Compound & Space group & measured & Theory & Calculated band-gap energy [eV] \\
\hline
hexagonal SnSe & P6$_3$/mmc & SnSe (orthorhombic alpha-SnSe, Pnma): band gap 0.96 eV (single crystal, 300 K) & rev-vdW-DF2 & 0.00 \\
hexagonal MnP$_2$O$_7$ & P6$_3$/m & - & hybrid DFT (HSE06) & 3.71 \\